Simulation summary

Se8Sn2TiW in C2/m, -1% isotropic strain within the (001) plane
functional: DFT-r2SCAN
volume per atom: 25.3 Å³ per atom

Cu3HPt6 in Pmmn
functional: DFT-r2SCAN
volume per atom: 13.2 Å³ per atom

ScInSe2 in P63/mmc
functional: PET-OMat-S (machine-learned potential)
volume per atom: 25.8 Å³ per atom

Sb8Sc3Y5 in R-3m
functional: r2SCAN+rVV10
volume per atom: 27.9 Å³ per atom

CuGe2PdSc in I-4m2
functional: WC
volume per atom: 16.4 Å³ per atom

Mo2Nb2CN3 in Pmm2
functional: PET-OMat-S (machine-learned potential)
volume per atom: 10.7 Å³ per atom

vacancy-ordered double perovskite cesium tellurium chloride
functional: r2SCAN+rVV10
volume per atom: 31.0 Å³ per atom
observed: volume = 31.69 Å³/atom (diffraction)

scheelite-type F4SrZn
functional: DFT-PBEsol
volume per atom: 14.3 Å³ per atom
observed: volume = 14.42 Å³/atom (diffraction)

A15 Mo3Sn in Pm-3n, -0.8% biaxial strain in the (110) plane
functional: r2SCAN+SOC
volume per atom: 16.4 Å³ per atom

sulfur in C2/m, at a pressure of 8 GPa
functional: r2SCAN+D3(BJ)
volume per atom: 18.4 Å³ per atom
observed: S (Fddd) at ambient pressure: volume = 25.76 Å³/atom (298 K, diffraction)

BrCs3F2 in P-3m1
functional: r2SCAN+SOC
volume per atom: 32.9 Å³ per atom

Cr7V in I4/mmm, at a pressure of 4 GPa
functional: DFT-PBEsol
volume per atom: 11.2 Å³ per atom

Ge7Si3 in I-4m2
functional: DFT-r2SCAN
volume per atom: 21.9 Å³ per atom

Cd32S8Se23Sn in Cm, ISPIN = 1
functional: HSEsol
volume per atom: 27.2 Å³ per atom

Ge2PdY in Cmcm
functional: DFT-r2SCAN
volume per atom: 19.4 Å³ per atom

MoSe8Ta2W in P3m1
functional: rVV10
volume per atom: 22.2 Å³ per atom

Au7IrSn8Zn8 in P-42m
functional: DFT-r2SCAN
volume per atom: 20.7 Å³ per atom

AlAu4Ga in P4/mmm
functional: DFT-r2SCAN
volume per atom: 16.8 Å³ per atom

Bi5La3Y in P63/mcm
functional: r2SCAN+rVV10
volume per atom: 31.3 Å³ per atom

GeNi9Pb2 in P-3m1
functional: DFT-r2SCAN
volume per atom: 12.6 Å³ per atom

titanium orthosilicate in Pnc2
functional: rigid-ion Morse (force field)
remark: doubtful: it relaxed to a cell whose proportions differ from the given one's by over 8%
volume per atom: 9.8 Å³ per atom

B7Co12Y2 in P-6
functional: DFT-r2SCAN
volume per atom: 9.8 Å³ per atom

ScGaAl2O6 in R3m
functional: r2SCAN+D3(BJ)
volume per atom: 10.0 Å³ per atom

CsRb4ICl4 in Imm2
functional: PET-OMAD-S (machine-learned potential)
volume per atom: 39.0 Å³ per atom